Simulation summary

When I4/mmm Ba4As2O(001) on F-43m SiC(110) is calculated with r2SCAN+rVV10 with HSE06 band edges, the valence band lineup (Ba4As2O measured from SiC) is 0.91 eV and the conduction band lineup (Ba4As2O measured from SiC) is -0.18 eV.

We ran r2SCAN+rVV10 on Ga3AsSe3 [Cm, No. 8] and found that its slope of Eg versus pressure is 113 meV/GPa, its computed dE_g/d ln V is -5.24 eV, its computed V(∂Eg^dir/∂V) is -4.88 eV and its bulk modulus is 46.3 GPa.

We ran DFT-PBEsol on LaCuOS [Cmme] and found that its cell volume per atom is 18 Å³/atom. In experiments on LaCuOS (P4/nmm), the volume is 17.00 Å³/atom (diffraction).

When Al5Mn2Ta [I4/mmm, No. 139] is calculated with DFT-r2SCAN, the ε′(633 nm) is 3.0 and the imaginary relative permittivity (2nk) at 633 nm is 25.

We ran DFT-r2SCAN on Nb3Fe8Ir [P3m1] and found that its shear elastic modulus is 84.2 GPa, its modulus of elasticity is 218 GPa, its ν is 0.29, its density ρ is 9.52 g/cm³, its bulk modulus is 175 GPa and its AU is 0.16.

When Tc-site vanadium in scheelite-type potassium pertechnetate [I4_1/a, No. 88] is calculated with r2SCAN with HSE06 band edges, the (−/2−) defect level above the top of the valence band is 4.69 eV.

We ran r2SCAN+rVV10 on Bi3Ba6O [Cmc2_1, No. 36] (remark: metallic, and in good metals electrons carry most of the heat) and found that its K/μ is 3.28, its vl is 2.45 km/s, its vt is 1.14 km/s, its average acoustic velocity is 1.28 km/s, its Debye temperature TD is 107 K and its lower limit of lattice thermal conductivity is 0.21 W/(m K).

When AuRhY2 [Amm2, No. 38] is calculated with DFT-r2SCAN, the shear elastic modulus is 30.5 GPa, the modulus of elasticity is 82.8 GPa, the ν is 0.36, the density ρ is 8.85 g/cm³, the bulk modulus is 94.5 GPa and the AU is 0.82.

We ran HSE06 + SOC on the junction between Si0.5625Ge0.34375Sn0.09375 and Ge (substrate: Ge(001)) and found that its conduction band lineup (Ge measured from Si0.5625Ge0.34375Sn0.09375) is 0.264 eV, its valence band lineup (Si0.5625Ge0.34375Sn0.09375 measured from Ge) is -0.307 eV, its computed Eg(Si0.5625Ge0.34375Sn0.09375) is 0.759 eV and its computed Eg(Ge) is 0.716 eV.

When CdLa3O [Pm-3m, No. 221] is calculated with MACE-MPA-0 (machine-learned potential), the lowest ω_opt(Γ) (< 0 if imaginary) is 39.68 1/cm.

When Mg2CaP2O8 [P-3, No. 147] is calculated with DFT-PBEsol, the cell volume per atom is 13 Å³/atom.

When BaPd4Si2 [P42/mnm] is calculated with DFT-r2SCAN, the average atomic basin volume of barium from Bader analysis is 22.3 Å3, the average atomic basin volume of palladium from Bader analysis is 18.4 Å3 and the average atomic basin volume of silicon from Bader analysis is 14.5 Å3.

We ran B3LYP on infinite-layer NiLaO2 and found that its elastic tensor component C33 is 262 GPa, its elastic tensor component C44 is 30.7 GPa and its elastic tensor component C66 is 88.3 GPa.

When GaS (gallium(II) sulfide) [R-3m, No. 166] (at 300 K) is calculated with r2SCAN+rVV10, the phonon frequency below which 50% of the heat is carried is 69 1/cm and the phonon frequency below which 90% of the heat is carried is 138 1/cm.

When the 2D heterostructure PtTeS/Mo0.75W0.25Se2 is calculated with r2SCAN+rVV10, the interlayer binding energy per unit area is 16.53 meV/Å², the d_interlayer is 3.338 Å and the interface dipole energy is 0.229 eV.

We ran DFT-r2SCAN on Ga3CuPd4Ca2 [P-4m2, No. 115] and found that its number of electrons in occupied 4d states per Pd atom is 9.4, its occupied Pd 4d band centre relative to EF is -3.48 eV, its number of electrons in occupied 3d states per Cu atom is 9.8, its occupied Cu 3d band centre relative to EF is -2.59 eV, its number of electrons in occupied 4s states per Ga atom is 1.4 and its occupied Ga 4s band centre relative to EF is -6.56 eV.

When Rb_Ba in BaNiO3 (barium nickelate) [P6_3mc, No. 186] (1 in 6) is calculated with DFT-r2SCAN (remark: doubtful), the substitution energy is 4.8 eV.

When GaNbF6 [P312] is calculated with DFT-r2SCAN, the number of electrons in occupied 4s states per Ga atom is 1.9, the occupied Ga 4s band center relative to the valence band maximum is -0.97 eV, the number of electrons in occupied 4p states per Ga atom is 0.3, the occupied Ga 4p band center relative to the valence band maximum is -4.33 eV, the number of electrons in occupied 4d states per Nb atom is 2.2 and the occupied Nb 4d band center relative to the valence band maximum is -5.28 eV.

We ran DFT-r2SCAN on Zr5TaRu4 [P4/mmm] and found that its shear elastic modulus is 82.3 GPa, its modulus of elasticity is 214 GPa, its ν is 0.30, its density ρ is 9.64 g/cm³, its bulk modulus is 178 GPa and its AU is 0.19.

We ran r2SCAN+U + SOC on conduction-band electrons in Co3YO6 [C2/m, No. 12] and found that its maximum PF/τ at 300 K is 29 ×10¹⁰ W/(m K² s), its maximum PF/τ at 600 K is 56 ×10¹⁰ W/(m K² s) and its maximum PF/τ at 900 K is 62 ×10¹⁰ W/(m K² s).

When Mo5V4 [I4/mmm, No. 139] is calculated with SCAN+rVV10, the DOS within ~0.2 eV of EF is 0.643 states/eV per atom.

When InBiSe3 [P2_1/m, No. 11] is calculated with r2SCAN+D3(BJ)-ATM, the electron effective mass is 0.14 m₀.

We ran DFT-r2SCAN on Co2HfSc [Fm-3m, No. 225] and found that its ε′(633 nm) is 9.4 and its imaginary relative permittivity (2nk) at 633 nm is 14.

We ran r2SCAN+rVV10 on Ag(111) on Mo2N(101) (anti-anatase structure) and found that its W_sep is 1.92 J m-2, its W_adh (upper limit 2 × metal surface energy) is 1.92 J m-2, its angle of contact is 57 ° and its vertical distance across the interface is 2.14 Å.

When IrInScO6 [P-31c, No. 163] is calculated with DFT-r2SCAN, the number of electrons in occupied 5d states per Ir atom is 6.0, the occupied Ir 5d band center relative to the valence band maximum is -5.02 eV, the number of electrons in occupied 2p states per O atom is 4.8 and the occupied O 2p band center relative to the valence band maximum is -3.07 eV.

When ZrAg2BaS4 [I222, No. 23] is calculated with r2SCAN+rVV10 shifted to the HSE06 gap, the computed onset–gap separation (E_onset − E_gap) is 0.31 eV, the direct absorption onset at α = 10 μm⁻¹ is 2.96 eV, the α_dir(589 nm) is 2.9 per μm and the ideal solar cell efficiency for a 0.5 μm thick absorber with direct absorption only is 19.3 %.

When ordered Zr1.5Ti0.5Ga [Cmmm, No. 65] is calculated with DFT-r2SCAN, the NN Zr–Ga separation is 2.84 Å and the NN Zr–Ti separation is 2.89 Å.

When ZrBiAgS4 [Imma, No. 74] is calculated with DFT-r2SCAN, the NN Ag–S separation is 2.56 Å, the NN Zr–S separation is 2.56 Å and the NN Bi–S separation is 2.78 Å.

When Ga8In7RuSb16 [I-42m, No. 121] is calculated with r2SCAN+rVV10, the cell volume per atom is 31 Å³/atom.

When Ir3VLa2P4 [P-4m2, No. 115] is calculated with DFT-r2SCAN (remark: metallic, and in good metals electrons carry most of the heat), the K/μ is 2.05, the vl is 5.15 km/s, the vt is 2.80 km/s, the average acoustic velocity is 3.12 km/s, the Debye temperature TD is 359 K and the lower limit of lattice thermal conductivity is 0.89 W/(m K).

When Ni3CoV4Si4 [Pmm2, No. 25] is calculated with DFT-PBEsol, the lowest ω_opt(Γ) (< 0 if imaginary) is 94.72 1/cm.

We ran r2SCAN with HSE06 band edges on Li_Sr in melilite-type strontium zinc silicate (in the growth that favours it most) (remark: further charges may be stable) and found that its formation energy for EF in the middle of the band gap is 0.63 eV.